Calculated properties

According to r2SCAN+rVV10, orthorhombic Ba2La2Se5 in Cmce, No. 64 has a vibrational entropy at 50 K of 58.5 J/(mol K), a vibrational entropy at 100 K of 160.2 J/(mol K), a vibrational entropy at 200 K of 297.9 J/(mol K), a vibrational entropy at 298 K of 383.4 J/(mol K), a vibrational entropy at 600 K of 538.2 J/(mol K) and a vibrational entropy at 1000 K of 652.5 J/(mol K). Measurements on Ti4P3 (I-43d) find a density of 4.615 g/cm³ (X-ray). At the r²SCAN level, cubic Ti4P3 in I-43d, No. 220 shows an E_above_hull of 39 meV/atom, a cohesive energy of the solid of 5.37 eV/atom, a density of states at the Fermi energy of 0.62 per eV per atom, a band value of the electronic specific heat coefficient of 10.22 mJ/(mol K²) and a ρ of 4.64 g cm⁻³. According to PBEsol+DMFT, hexagonal CrIr3 in P63/mmc, No. 194 has an electronic specific-heat coefficient γ of 9.548 mJ/(mol K²). According to PBEsol, LiMgAs in F-43m has a lowest ω_opt(Γ) (< 0 if imaginary) of 248.3 cm⁻¹, a mean linear expansion coefficient α at 300 K of 15.46 10⁻⁶/K, a Grüneisen parameter at 300 K of 1.193, an isobaric heat capacity at 300 K of 68.04 J/(mol K) and a third-law entropy at 298.15 K of 79.20 J/(mol K). According to r²SCAN, Nb6RhSb in Pm-3 has an E_above_hull of 93 meV/atom, a cohesive energy of the solid of 6.07 eV/atom, a density of states at the Fermi energy of 1.30 per eV per atom, a band value of the electronic specific heat coefficient of 24.48 mJ/(mol K²), a ρ of 9.15 g cm⁻³ and a formation energy with SOC of -0.248 eV/atom. Experiment gives CaAlSiO4F (C2/c) a standard entropy of 115.4 J/(mol K) (298.15 K, relaxation calorimetry and DSC). At the r²SCAN level, monoclinic CaAlSiO4F in C2/c, No. 15 shows a vibrational entropy at 50 K of 4.0 J/(mol K), a vibrational entropy at 100 K of 20.0 J/(mol K), a vibrational entropy at 200 K of 67.2 J/(mol K), a vibrational entropy at 298 K of 114.4 J/(mol K), a vibrational entropy at 600 K of 224.8 J/(mol K) and a vibrational entropy at 1000 K of 319.2 J/(mol K). At the r²SCAN level, hexagonal BaAg2In9 in P6/mmm, No. 191 shows an E_above_hull of 117 meV/atom, a cohesive energy of the solid of 2.58 eV/atom, a density of states at the Fermi energy of 0.48 per eV per atom, a band value of the electronic specific heat coefficient of 13.6 mJ/(mol K²) and a ρ of 7.04 g cm⁻³. At the PBEsol level, MgCdHgTe3 in Cm shows a lowest ω_opt(Γ) (< 0 if imaginary) of 27.39 cm⁻¹, a mean linear expansion coefficient α at 300 K of 3.571 10⁻⁶/K, a Grüneisen parameter at 300 K of 0.361, an isobaric heat capacity at 300 K of 144.84 J/(mol K) and a third-law entropy at 298.15 K of 281.82 J/(mol K). At the r²SCAN level, orthorhombic Ba3Zn in Pnma, No. 62 shows an E_above_hull of 31 meV/atom, a cohesive energy of the solid of 1.98 eV/atom, a density of states at the Fermi energy of 1.00 per eV per atom, a band value of the electronic specific heat coefficient of 9.40 mJ/(mol K²) and a ρ of 3.91 g cm⁻³. At the r²SCAN level, tetragonal Li4IrAgSn2 in P-4m2, No. 115 shows an E_above_hull of 8 meV/atom, a cohesive energy of the solid of 3.25 eV/atom, a density of states at the Fermi energy of 0.35 per eV per atom, a band value of the electronic specific heat coefficient of 6.48 mJ/(mol K²), a ρ of 7.18 g cm⁻³ and a formation energy with SOC of -0.390 eV/atom. At the r²SCAN level, monoclinic CoMn2Ti2S8 in C2/m, No. 12 shows a molar heat capacity at constant volume at 50 K of 57 J/(mol K), a molar heat capacity at constant volume at 100 K of 160 J/(mol K), a molar heat capacity at constant volume at 200 K of 261 J/(mol K), a molar heat capacity at constant volume at 298 K of 292 J/(mol K), a molar heat capacity at constant volume at 600 K of 316 J/(mol K) and a molar heat capacity at constant volume at 1000 K of 321 J/(mol K). Experimentally, IrO2 (tetragonal, P42/mnm) has a standard entropy of 51 J/(mol K) (298 K). According to r²SCAN, IrO2 in Pa-3 has a vibrational entropy at 50 K of 1.5 J/(mol K), a vibrational entropy at 100 K of 8.4 J/(mol K), a vibrational entropy at 200 K of 26.7 J/(mol K), a vibrational entropy at 298 K of 44.7 J/(mol K), a vibrational entropy at 600 K of 87.0 J/(mol K) and a vibrational entropy at 1000 K of 122.7 J/(mol K). According to r2SCAN+rVV10, monoclinic TaS3 has a vibrational entropy at 50 K of 8.8 J/(mol K), a vibrational entropy at 100 K of 28.4 J/(mol K), a vibrational entropy at 200 K of 69.6 J/(mol K), a vibrational entropy at 298 K of 102.0 J/(mol K), a vibrational entropy at 600 K of 166.8 J/(mol K) and a vibrational entropy at 1000 K of 216.8 J/(mol K). According to PBEsol+DMFT, a (100) slab of tetragonal CaIrNiP2 in I-4m2, No. 119 (3.9 Å thick film) has an electronic specific-heat coefficient γ of 8.195 mJ/(mol K²). According to r²SCAN, orthorhombic AgAl3 in Pmmn, No. 59 has an E_above_hull of 6 meV/atom, a cohesive energy of the solid of 3.43 eV/atom, a density of states at the Fermi energy of 0.28 per eV per atom, a band value of the electronic specific heat coefficient of 2.60 mJ/(mol K²) and a ρ of 4.85 g cm⁻³. According to r²SCAN, orthorhombic Nb12PdIn3 in Pmmm, No. 47 has an E_above_hull of 46 meV/atom, a cohesive energy of the solid of 5.61 eV/atom, a density of states at the Fermi energy of 1.26 per eV per atom, a band value of the electronic specific heat coefficient of 47.5 mJ/(mol K²) and a ρ of 8.86 g cm⁻³. At the PBEsol+DMFT level, cubic MoO2 in Pa-3, No. 205 shows an electronic specific-heat coefficient γ of 47.73 mJ/(mol K²). According to r²SCAN, MgPd6Al8 in R-3 has an E_above_hull of 17 meV/atom, a cohesive energy of the solid of 4.45 eV/atom, a density of states at the Fermi energy of 0.24 per eV per atom, a band value of the electronic specific heat coefficient of 8.4 mJ/(mol K²) and a ρ of 6.03 g cm⁻³. At the r²SCAN level, tetragonal In3Sn4 in I4/mmm, No. 139 shows an E_above_hull of 135 meV/atom, a cohesive energy of the solid of 2.76 eV/atom, a density of states at the Fermi energy of 0.48 per eV per atom, a band value of the electronic specific heat coefficient of 7.84 mJ/(mol K²), a ρ of 7.19 g cm⁻³ and a formation energy with SOC of 0.139 eV/atom. At the r2SCAN+rVV10 level, Mg3CdTe4 in P-4m2 shows a molar heat capacity at constant volume at 50 K of 82.4 J/(mol K), a molar heat capacity at constant volume at 100 K of 136.8 J/(mol K), a molar heat capacity at constant volume at 200 K of 177.6 J/(mol K), a molar heat capacity at constant volume at 298 K of 188.8 J/(mol K), a molar heat capacity at constant volume at 600 K of 196.8 J/(mol K) and a molar heat capacity at constant volume at 1000 K of 198.4 J/(mol K). At the r²SCAN level, Sr2SmNbO6 in P21/c shows a molar heat capacity at constant volume at 50 K of 44 J/(mol K), a molar heat capacity at constant volume at 100 K of 104 J/(mol K), a molar heat capacity at constant volume at 200 K of 174 J/(mol K), a molar heat capacity at constant volume at 298 K of 206 J/(mol K), a molar heat capacity at constant volume at 600 K of 236 J/(mol K) and a molar heat capacity at constant volume at 1000 K of 245 J/(mol K). According to r²SCAN, a-Mo0.61Ti0.26Al0.13 (remark: a learned potential made the glass; some cells are partly ordered) has a S_vib(300 K) of 3.73 k_B per atom and a zero-point energy per atom of 35.3 meV/atom. According to r²SCAN, hexagonal LaRh2Ga9 in P6/mmm, No. 191 has an E_above_hull of 97 meV/atom, a cohesive energy of the solid of 3.82 eV/atom, a density of states at the Fermi energy of 0.41 per eV per atom, a band value of the electronic specific heat coefficient of 11.8 mJ/(mol K²) and a ρ of 7.41 g cm⁻³. According to PBEsol+DMFT, tetragonal CoPt4Zn in P4/mmm, No. 123 has an electronic specific-heat coefficient γ of 59.688 mJ/(mol K²).